Simulation summary

## kesterite Cu2ZnSiS4 [I-4]
HSE results
volume: 18.3 Å³/atom
experimental value: Cu2ZnSiS4 (Pmn21): volume = 18.26 Å³/atom (296 K, diffraction)

## B2NAs [P-4m2], at 3 GPa
r²SCAN results
volume: 9.4 Å³/atom